Calculations on KWOF5 (space group Cm) with HSE06 hybrid DFT yield a computed band gap of 5.94 eV.

With r2SCAN+U, we obtain for MnTiF7 (space group Imma) a current spin polarization along the optimal direction of 0.0 %, a max. AM spin splitting of 0.00 eV, an average AM spin splitting of 0.000 eV and a stabilization energy of the best altermagnetic state over the best non-altermagnetic state of -4.6 meV per magnetic atom.

With DFT (PBEsol), we obtain for CdGeN2 (space group R-3m, no. 166) a formation enthalpy of 0.23 eV atom⁻¹.

With optB86b-vdW, we obtain for Si2H2BrCl (space group Pm, no. 6) a mass density of 2.19 g/cm^3 and an energy relative to competing phases of 51 meV atom⁻¹.

With r2SCAN meta-GGA, we obtain for OsBe3B2 (space group R3m, no. 160) an average volume per atom of 7.9 Å^3/atom.

Calculations on BaAu2Si2 (space group I4/mmm, no. 139) with r2SCAN meta-GGA yield a mass density of 9.17 g/cm^3, an energy relative to competing phases of 59 meV atom⁻¹, a cohesive energy of 4.11 eV atom⁻¹ and a Fermi-level density of states of 0.36 per eV per atom.

Calculations on a neutral In-on-Al antisite in LuInScAlO6 (space group R3) (40-atom cell, from the pure elements) with r2SCAN meta-GGA yield a defect formation enthalpy ΔHf of 4.01 eV.

With r2SCAN meta-GGA, we obtain for AlTi3N2 (space group P6_3/mmc, no. 194) a solar absorption efficiency of a flat surface of 41 %, a daylight transmittance at a film thickness of 200 nm of 0.0 % and an intermediate principal plasma energy normalized to the largest of 1.

Calculations on InAlSb2 (space group P-4m2) (on the lattice of GaAlSb2) with vdW-DF-cx yield a hole effective mass (harmonic mean over directions) of 0.133 m₀.

With r2SCAN meta-GGA, we obtain for VTc2Rh (space group Pmm2, no. 25) a mass density of 10.47 g/cm^3, a cohesive energy of 5.79 eV atom⁻¹ and a Fermi-level density of states of 0.92 per eV per atom.

Calculations on ScInAlN3 (space group P3m1, no. 156) with LDA (VWN) yield a conduction-band effective mass of 0.52 m₀.

With r2SCAN meta-GGA, we obtain for A15-type V3Ge an electronic density of states near the Fermi level (within about 0.2 eV) of 1.337 states/eV per atom.

With HSE06 hybrid DFT, we obtain for half-Heusler ScPtSb a computed band gap of 0.98 eV.

With r2SCAN+rVV10, we obtain for NaLiMg2Cl6 (space group C2/m, no. 12) a net magnetic moment μ of 0.00 μB/atom.

Calculations on CaNi2Si2 (space group I4/mmm, no. 139) with DFT (PBEsol) yield a second-order elastic constant C33 of 185.0 GPa, a second-order elastic constant C44 of 67.89 GPa, a Voigt-Reuss-Hill Poisson ratio ν_VRH of 0.284, a longitudinal sound speed in the polycrystalline material of 6.368 km/s, a polycrystalline shear wave velocity of 3.500 km/s and a ΘD (elastic) of 471.7 K.

Calculations on InS (space group I4/mmm, no. 139) with r2SCAN+rVV10 yield a mh* along the heaviest direction of 0.56 m₀, a vertical energy spacing from the valence band edge to the next band below of 1.67 eV, a closest approach in energy of the next band to the lowest conduction band in the vicinity of the CBM of 3.76 eV, a smallest energy separation to the next band among states near the valence band maximum of 1.46 eV, a mean effective mass m* of the heavier charge carrier of 0.33 m₀ and a contrast between the preferred directions of electrons and holes of 16.8.

With r2SCAN meta-GGA, we obtain for NaIO2F2 (space group Cmcm, no. 63) (remark: without LO-TO splitting) an ω_max(Γ) of 864 cm⁻¹.

When InP (F-43m) is measured, the thermal conductivity is 0.68 W/(cm K), or 68 W/(m K) (300 K, n-type). When unstrained InP (cubic, F-43m) is measured, the thermal conductivity is 70 W/(m K). Calculations on zinc blende InP (-1.5% [001] uniaxial strain) with DFT (PBEsol) yield a frequency of the lowest Γ-point optical mode (negative values denote imaginary frequencies) of 295.2 cm⁻¹, a lattice thermal conductivity (κxx + κyy + κzz)/3 at 300 K of 62.69 W m-1 K-1, a phonon thermal conductivity κph in the plane normal to c at 300 K of 63.06 W m-1 K-1, a c-axis lattice thermal conductivity at 300 K of 61.95 W m-1 K-1 and a direction-averaged lattice contribution to the thermal conductivity at 300 K with every element isotopically pure of 63.34 W m-1 K-1.

With r2SCAN+rVV10, we obtain for CaBe(OH)4 (space group Cc, no. 9) a computed minimum direct band gap of 5.00 eV.

With PET-OMAD-S (machine-learned potential), we obtain for SrSnTe2 (space group P4/mmm, no. 123) (remark: doubtful: the cell and its end members may not have kept one structure) an enthalpy of mixing ΔH_mix from the Fm-3m end members SnTe and SrTe of 23.64 meV atom⁻¹.

Calculations on Ni3MoO4(TeO3)2 (space group P2_12_12_1, no. 19) with r2SCAN+U yield a site magnetic moment (max.) of 1.69 μB, a magnetization of 0.00 T and an energy advantage of parallel spin alignment over the best alternative arrangement of -3 meV per magnetic atom.

In the lab, BiCuOTe (P4/nmm) shows a band gap of 0.4 eV (optical measurement). Calculations on BiCuOTe (space group P4/nmm, no. 129) with r2SCAN+D4 yield a computed band gap of 0.10 eV.

Calculations on orthorhombic SnS (space group Pnma, no. 62) with vdW-DF3-opt2 yield a net magnetic moment μ of 0.00 μB/atom.

Experimentally, LaIn3 (Pm-3m) has an electron–phonon coupling constant of 0.44 (by McMillan's formula, from Tc and heat capacity). With r2SCAN meta-GGA, we obtain for LaIn3 (space group Pm-3m, no. 221) a frequency of the lowest Γ-point optical mode (negative values denote imaginary frequencies) of 67.60 cm⁻¹, a λ of 0.594 and an electronic mean free path at T = 300 K of 7.622 nm.